Crystal	Symmetry	System	measured	Functional	Remark	Result
Fm-3m La(110) on P6/mmm TaB2(10-11)	-	-	-	r2SCAN+rVV10	-	work of separation 2.75 J/m²; shortest distance across 2.70 Å; contact potential -1.58 eV
wurtzite beryllium selenide	P6_3mc, no. 186	at 300 kelvin	-	r2SCAN	-	median free path (heat carriers) 120 nm; median speed (heat carriers) 3.1 km/s; median lifetime (heat carriers) 36 ps
C22H16N2	P2_1/c, no. 14	-	volume = 10.29 Å³/atom (120 K, diffraction)	PET-OMAD-S+D3(BJ) (machine-learned potential)	-	volume 9.6 Å³/atom
C10H8Br2Fe	P2_1, no. 4	57Fe Mössbauer spectrum	-	r2SCAN+rVV10	-	isomer shift against α-iron (Fe) 0.41 mm/s; quadrupole splitting (Fe) 2.03 mm/s; field gradient Vzz (Fe) 12.2 ×10²¹ V/m²; field gradient's asymmetry (Fe) 0.03
trigonal Mg3Nb6O11 (11-20)/zinc-blende ZnTe (110) junction	-	-	-	r2SCAN+rVV10	-	work of separation 1.20 J/m²; shortest distance across 1.96 Å; interface dipole -0.591 eV
Be2 Re1	P6_3/mmc, no. 194	-	-	r2SCAN	-	formation energy -0.41 eV/atom
chalcopyrite CdGeP2	I-42d	+1% biaxial strain in the (001) plane, other dimensions held	-	HSE06	without LO-TO splitting	highest zone-center phonon 383 cm-1
Cu3 Sc1 Te4	P-43m, no. 215	-	-	r2SCAN+rVV10	-	unscreened plasma energy of free electrons 3.60 eV; lowest plasmon 15.55 eV; sunlight absorbed by an opaque piece 61 %; daylight through a 10 nm film 80 %; mean interband ε2 from 800 to 2500 nm 9.6
Bi3 In1 S6	R3m, no. 160	-	-	r2SCAN + SOC	The undoped crystal's own electrons and holes change the coefficient by 10 μV/K or more up to 10¹⁸ per cm³ at 600 K and up to 10¹⁹ at 900 K, and the second set's often at heavier doping and lower temperature too. Those values, of which some even have their sign reversed, hang on the gap, and on giving electrons and holes the same relaxation time. r2SCAN usually makes a gap too narrow. HSE06 gives these bands a gap of 0.81 eV	undoped carriers of each sign (300 K) 1.3e+14 per cm³; undoped carriers of each sign (600 K) 1.3e+17 per cm³; undoped carriers of each sign (900 K) 1.8e+18 per cm³
filled beta-cristobalite-type CsTaN2	Fd-3m	-	-	r2SCAN	-	electron density of states mass 0.77 m_e; effective density of conduction states at 300 K 1.7e+19 per cm³; distance to the next conduction band 0.00 eV; hole mass 0.58 m_e; hole density of states mass 4.3 m_e; effective density of valence states at 300 K 2.3e+20 per cm³
Ga2 Pd3 Sr2	C2/m, no. 12	-	-	r2SCAN	-	colour CIELAB (L*) 75; colour CIELAB (a*) 4; colour CIELAB (b*) 9; colour CIELAB (C*) 10
Sc2Ni3Be	P63/mmc	-	-	r2SCAN	-	shear modulus 65 GPa; Young's modulus 170 GPa
Ca3 O1 Si1	Imma, no. 74	Si antisite on the O site (Si_O)	-	r2SCAN with HSE06 band edges	further charges may be stable	zero phonon line (electron capture at charge +1) 0.36 eV; relaxation energy (electron capture at charge +1) 0.58 eV
Mn1 Pd5	Cmmm, no. 65	-	-	PBEsol	-	density of states within about 0.2 eV of the Fermi level 1.159 states/eV per atom; spin polarisation near the Fermi level 15.07 %; shear modulus (Hill average) 66.41 GPa; Young's modulus (Hill average) 178.2 GPa; largest spin moment on one atom 3.908 μB; Poisson's ratio (Hill average) 0.342
Cd3 Mg1 Te4	Amm2, no. 38	Cd-site vacancy (V_Cd), Wyckoff site 2a, (x, y, z) = (0, 0, 0.5), atomic chemical potentials minimizing the defect formation energy	-	r2SCAN+rVV10 with HSE06 band edges	further charges may be stable	formation energy with Fermi level in mid gap 1.30 eV
Ga2 Mn2 Zr1	I4/mmm, no. 139	-	-	r2SCAN	-	largest atomic moment 3.71 μB; magnetisation 0.00 T; size of the spin polarisation at Fermi level 0.00 %; lead of parallel spins over the best other order -40 meV per magnetic atom
Au1 K1 S1 Se1	Pmc2_1, no. 26	-	-	r2SCAN	-	mean distance from S to its 2 nearest neighbours 2.387 Å
La2 Si4 V3	P2_1/c, no. 14	-	-	r2SCAN	-	largest spin moment within a sphere 1.71 μB; best other order less best altermagnet -45 meV per magnetic atom
C2H8N6NiS2	P2_1/c, no. 14	at 1 GPa	-	r2SCAN+rVV10	-	computed smallest direct gap 1.855 eV
Br6 Sn1 Zr1	C2/m, no. 12	-	-	r2SCAN+rVV10	-	layer thickness between outermost nuclei 3.75 Å; layer spacing in the crystal 5.72 Å; shortest contact between layers 3.85 Å
Al3 O14 Si2 Sr3 Ta1	P321, no. 150	-	-	r2SCAN	signs depend on the cell's orientation	ions' part of the Pockels coefficient (r11) 0.36 pm/V; ions' part of the Pockels coefficient (r41) -0.04 pm/V
Ta3 W1 Zr2	R-3m, no. 166	-	-	r2SCAN	-	wavelength (dip in reflectance) 650 nm; reflectance (dip in reflectance) 54 %
Al1 Ga1 O3	Pna2_1, no. 33	O-site vacancy (V_O), 4a site at (0.15, 0.83, 0.82)	-	r2SCAN with HSE06 band edges	further charges may be stable	zero phonon line (hole capture at charge +1) 4.07 eV; relaxation energy (hole capture at charge +1) 1.59 eV; mean phonon energy (hole capture at charge +1) 63 meV; lower bound on the Huang Rhys factor (hole capture at charge +1) 25.2; classical barrier to nonradiative capture (hole capture at charge +1) 0.97 eV; emission peak if radiative (hole capture at charge +1) 2.48 eV
Al4 O7 Sn1	Pmn2_1, no. 31	O interstitial (O_i), under the most favorable growth conditions for the defect	-	r2SCAN with HSE06 band edges	-	formation energy with Fermi level in mid gap 2.97 eV
Ga2 In2 Sr3	C2/m, no. 12	-	-	r2SCAN	-	colour CIELAB (L*) 77; colour CIELAB (a*) 0.00; colour CIELAB (b*) 2; colour CIELAB (C*) 2
beta-magnesium molybdate	-	neutral Mg-site vacancy (V_Mg), Wyckoff site 4g, x = 0, y = 0.18, z = 0, magnesium-rich environment	-	r2SCAN	-	change of net moment 0.0 μB
Cs2NaCdF6	Fm-3m	-	-	r2SCAN	-	plasma frequency 0.70 eV; rms Fermi velocity 0.66 ×10⁵ m/s; resistivity times mean free path 78.6 ×10⁻¹⁶ Ω m²; spin polarisation of current -100 %
Na4PuO4(OH)3·2H2O	P-1, no. 2	neutral Na-site vacancy (V_Na), Wyckoff 2i, x = 0.45, y = 0.16, z = 0.92, sodium-rich growth	-	r2SCAN	-	formation energy 4.80 eV
Ga1 Si3 Ti2	Amm2, no. 38	-	-	r2SCAN	-	unscreened plasma energy of free electrons 3.59 eV; least unscreened plasma energy over polarisations 2.75 eV; lowest plasmon 18.41 eV; sunlight absorbed by an opaque piece 47 %; daylight through a 10 nm film 20 %; width of hyperbolic range 0.00 eV
Cd3 F8 Hg1	Pm-3m, no. 221	-	-	HSE06	-	computed band gap 4.19 eV
Al3 Ga1 O6	R3, no. 146	-	-	r2SCAN	-	electronic permittivity by r2SCAN 3.28
Fe1 Ir1 O6 Sc1	P-31c, no. 163	at 600 kelvin	-	r2SCAN+U	-	lattice thermal conductivity (a) 2.9 W/(m K); lattice thermal conductivity (b) 2.9 W/(m K); lattice thermal conductivity (c) 2.6 W/(m K)